First-principles data

## Cs3Sc3TiS8 in R-3m, No. 166
r²SCAN+rVV10 results
convex hull distance ΔE_hull: 47 meV atom⁻¹
cohesive energy per atom: 4.89 eV atom⁻¹
density: 3.56 g/cm3

## Sn(PF6)F in P1, O on F's site, site 1a at 0.03 0.95 0.43, in the growth that favours it most
r²SCAN+rVV10 with HSE06 band edges results
charge-state +1 formation energy (E_F at the VB maximum): 0.96 eV
charge-state 0 formation energy (E_F at the VB maximum): 2.25 eV
charge-state -1 formation energy (E_F at the VB maximum): 3.70 eV

## La4TiO4Se4 in C2/m, No. 12, holes
r²SCAN + SOC results
remark: The undoped crystal's own electrons and holes change the coefficient by 10 μV/K or more up to 10¹⁸ per cm³ at 600 K and up to 10¹⁹ at 900 K, and the second set's often at heavier doping and lower temperature too. Those values, of which some even have their sign reversed, hang on the gap, and on giving electrons and holes the same relaxation time. r2SCAN usually makes a gap too narrow. HSE06 gives these bands a gap of 1.42 eV
(PF/τ)_max (300 K): 14 ×10¹⁰ W/(m K² s)
(PF/τ)_max (600 K): 19 ×10¹⁰ W/(m K² s)
(PF/τ)_max (900 K): 20 ×10¹⁰ W/(m K² s)

## ZrGa2 in P6/mmm, No. 191
r2SCAN meta-GGA results
frequency of the lowest Γ-point optical mode (negative values denote imaginary frequencies): 23.53 1/cm

## SrCaMnNbO6 in I-4m2
r²SCAN+U results
CBM effective mass: 0.55 m0

## Fe5Co3 in Im-3m, (310) surface
RPBE results
specific surface energy: 2.40 J m⁻²

## cubic sodium tetraselenoantimonate
r²SCAN+rVV10 results
volume per atom: 25.6 Å³/atom
experimental value: volume 26.38 Å³/atom (diffraction)

## BaAs2O6 in P-31m
r2SCAN meta-GGA results
Ba RMS displacement per axis at 298 K: 0.088 Å
As RMS displacement per axis at 298 K: 0.062 Å
O RMS displacement per axis at 298 K: 0.080 Å

## MgZn7Se8 in F-43m, No. 216
HSE06 hybrid DFT results
calculated energy band gap: 2.42 eV

## magnesium hexafluorogermanate in R-3, No. 148, electrons
HSE06 + SOC results
Seebeck coefficient S at T = 300 K and doping concentration 1e+18 cm⁻³: -433 uV/K
Seebeck coefficient S at T = 300 K and doping concentration 1e+19 cm⁻³: -240 uV/K
Seebeck coefficient S at T = 300 K and doping concentration 1e+20 cm⁻³: -84 uV/K

## ScOs2 in Fd-3m, No. 227, with the lattice vectors of NpOs2
r2SCAN meta-GGA results
K_0: 175 GPa

## NiRhRuO6 in P-31c, No. 163
r²SCAN+U results
zz component of the Ni electric-field-gradient tensor in its principal axis system: -0.61 ×10²¹ V/m²
Ni-site field-gradient asymmetry parameter: 0.00
magnitude of e²qQ/h at the Ni site: 2.39 MHz
highest pure quadrupole resonance frequency of nickel: 1.19 MHz
zz component of the Rh electric-field-gradient tensor in its principal axis system: 1.81 ×10²¹ V/m²
Rh-site field-gradient asymmetry parameter: 0.00

## Ti2TeSe in P21/c, No. 14
r2SCAN meta-GGA results
minimum titanium–selenium bond distance d_min: 2.57 Å
minimum titanium–tellurium bond distance d_min: 2.74 Å

## Cd2SeS in P3m1
HSE06 hybrid DFT results
calculated min. direct gap: 1.69 eV
calculated band gap with SOC: 1.57 eV
density: 5.13 g/cm3
ΔE vs. competing phases: 8 meV atom⁻¹

## alpha-germanium(II) telluride, -0.5% equibiaxial strain in (0001)
r2SCAN meta-GGA results
frequency of the lowest Γ-point optical mode (negative values denote imaginary frequencies): 111.0 1/cm
lattice thermal conductivity in the c direction at 300 K: 1.969 W/(m·K)
experimental value: GeTe (R3m): thermal conductivity 3 W/(m K) (1e+21 carriers per cm³, 300 K, lattice part, pristine, p-type)

## Al3AsSe3 in Cm, No. 8
r2SCAN meta-GGA results
refractive index for light polarized at θ = 25° from z and φ = 0° from x: 2.448
refractive index for light polarized at θ = 65° from z and φ = 180° from x: 2.466
refractive index n_b (E ∥ b): 2.475

## Ag2Al2TeSe3 in C2, No. 5, F substitutional on Se (F_{Se}), Wyckoff 4c, x = 0.25, y = 0.27, z = 0.71
r²SCAN+rVV10 with HSE06 band edges results
E(+/−) - E_VBM: 1.39 eV
E_CBM - E(+/−): 0.81 eV

## BiScO2S in P4mm, No. 99
r2SCAN meta-GGA results
frequency of the lowest Γ-point optical mode (negative values denote imaginary frequencies): 30.00 1/cm
ε_∞ (isotropic average): 6.569
orientationally averaged refractive index in the long-wavelength limit: 2.563
double refraction (n_e − n_o): -0.326

## Y4Zr3O12 in P-1, No. 2, temperature: 300, grain: 20, mass of: Y, mass: 45.0
Boltzmann equation in r²SCAN, with Y's mass set to 45 results
κ_l,avg (T = 300 K, grain size 20 nm, BTE/r2SCAN, mass of one species altered): 2.85 W/(m·K)

## ReCoB in Pnma, No. 62
r2SCAN meta-GGA results
density: 14.50 g/cm3
cohesive energy per atom: 6.30 eV atom⁻¹
Fermi-level density of states: 0.62 per eV per atom

## Ba5Ca in C2/m, No. 12
r2SCAN meta-GGA results
local magnetic moment on Ca: 0.06 μB

## HfAgAuIn in F-43m, No. 216
r2SCAN meta-GGA results
R at λ = 450 nm: 52 %
R at λ = 550 nm: 55 %
R at λ = 633 nm: 52 %
R at λ = 650 nm: 51 %

## Ba2AgGa4Al3 in P-4m2, No. 115
r2SCAN meta-GGA results
ω_p: 4.23 eV
Fermi-surface rms average of v_F: 6.77 ×10⁵ m/s
interconnect figure of merit ρλ: 19.8 ×10⁻¹⁶ Ω m²
smallest intraband plasma frequency: 3.14 eV
largest principal plasma frequency: 4.68 eV
best-axis ρλ: 16.1 ×10⁻¹⁶ Ω m²

## CrIrPd2 in P4/mmm, No. 123
r2SCAN meta-GGA results
ħω_p (intraband, unscreened): 5.58 eV
minimum unscreened ħω_p over polarizations: 5.44 eV
lowest-energy plasmon: 21.77 eV
LSPR quality factor −ε′/ε″ (λ = 633 nm): 0.84
solar absorptance of an opaque sample: 26 %
daylight transmittance of a 10 nm film: 21 %